Calculated properties

[r²SCAN+SOC] SrZrPt2 [P4/mmm], (110) surface, 4.8 Å film: work function φ = 2.90 eV
[r²SCAN+rVV10] CsLiInBr3 [P21/m]: average volume per atom = 38.1 A^3/atom
[r2SCAN] Al6 As4 In1 Sb3 [C2/m, #12]: softest optical mode frequency at q = 0 (negative if unstable) = 39.09 cm-1
[PBEsol] As1 La2 Se1(110) slab [P4/mmm, #123], 15.2 Å thin film (remark: doubtful): density of electronic states g(E) within roughly 0.2 eV on either side of the Fermi level = 0.425 states/eV per atom
[GW (G₀W₀@r²SCAN)] O4 Sr2 Tc1 [I4/mmm, #139]: calculated VBM–CBM gap = 2.14 eV
[r²SCAN+rVV10] C16H26Cu2N4O12 [P-1, #2]: elastic tensor component C11 = 32.2 GPa, elastic tensor component C12 = 12.0 GPa, elastic tensor component C13 = 30.6 GPa, elastic tensor component C22 = 25.2 GPa, elastic tensor component C23 = 9.3 GPa, elastic tensor component C33 = 50.3 GPa
[r²SCAN+U] Cd1 Cu1 F7 Sr1 [P21/c, #14]: shear modulus G = 21 GPa, elastic modulus (E) = 58 GPa
[r²SCAN + spin-orbit coupling] eta-Ta2N3, conduction electrons (remark: The undoped crystal's own electrons and holes change the coefficient by 10 μV/K or more up to 10²¹ per cm³ at 300 K, up to 10²¹ at 600 K and up to 10²¹ at 900 K, and the second set's often at heavier doping and lower temperature too. Those values, of which some even have their sign reversed, hang on the overlap, and on giving electrons and holes the same relaxation time. r2SCAN can close a real gap. HSE06 gives these bands no gap): thermopower S with 1e+18 carriers/cm³ at 900 K = 17 uV/K, thermopower S with 1e+19 carriers/cm³ at 900 K = 17 uV/K, thermopower S with 1e+20 carriers/cm³ at 900 K = 17 uV/K, thermopower S with 1e+21 carriers/cm³ at 900 K = 19 uV/K
[r2SCAN] Ag1 Bi1 Ca2 Se4 [P2/m, #10] (remark: doubtful): average electron effective mass = 0.27 m₀
[r²SCAN+rVV10] rocksalt PbSe [Fm-3m, #225]: shear modulus G = 30.6 GPa, elastic modulus (E) = 77.2 GPa, Poisson's ratio = 0.26, mass per unit volume = 8.21 g/cm³, K = 54.4 GPa, elastic anisotropy (universal index) = 2.1 [measured: shear modulus = 25.3 GPa (300 K, from measured sound speeds, ultrasonic pulse-echo), Young's modulus = 65.2 GPa (300 K, from measured sound speeds, ultrasonic pulse-echo), Poisson's ratio = 0.291 (isotropic average of measured elastic constants), density = 8.1 g/cm³ (clausthalite, 288 K), bulk modulus = 54.1 GPa]
[HSE06] LaGaO3 [Pm-3m]: electronic dielectric constant = 4.47, refractive index = 2.12, birefringence = 0.000, reflectivity below the band gap = 0.128, electronic part of the polarisability (αel) = 7.47 Å³ per formula unit
[r2SCAN] In2 Ir1 Li1 [Fm-3m, #225]: unscreened Drude plasma energy = 7.05 eV, position of the lowest plasmon resonance = 12.29 eV, Q_LSP (−ε′/ε″) at 633 nm = 0.15, total solar absorptance of an opaque surface = 35 %, luminous transmittance T_lum for a 10 nm thin film = 44 %, interband ε2 averaged over 800–2500 nm = 15
[r2SCAN] Ca2SnO4 [Pbam]: RMS displacement per Cartesian direction of O atoms at 0 K = 5.4 pm, RMS displacement per Cartesian direction of O atoms at 300 K = 7.5 pm, RMS displacement per Cartesian direction of Ca atoms at 0 K = 4.5 pm, RMS displacement per Cartesian direction of Ca atoms at 300 K = 7.4 pm, RMS displacement per Cartesian direction of Sn atoms at 0 K = 3.0 pm, RMS displacement per Cartesian direction of Sn atoms at 300 K = 5.9 pm
[r2SCAN] Hg1 Mg2 S3 [Fdd2, #43]: magnetic moment per atom = 0.00 Bohr magnetons per atom
[r2SCAN] CaSnO3 [R-3]: pressure dependence ∂νi/∂P of the highest-frequency vibration = 5.3 cm-1/GPa, Grüneisen parameter of the highest-frequency mode = 1.15, minimum mode Grüneisen parameter for frequencies at or above 50 cm-1 = 0.6, modulus of volume elasticity = 134 GPa [measured: CaSnO3 (Pnma): bulk modulus = 167.2 GPa (powder, ultrasonic interferometry)]
[r²SCAN+rVV10 and r²SCAN] alpha-HIO3 (remark: signs depend on the cell's orientation): piezoelectric coefficient e14 = -0.56 C m⁻², piezoelectric coefficient e25 = -0.52 C m⁻², piezoelectric coefficient e36 = -0.65 C m⁻²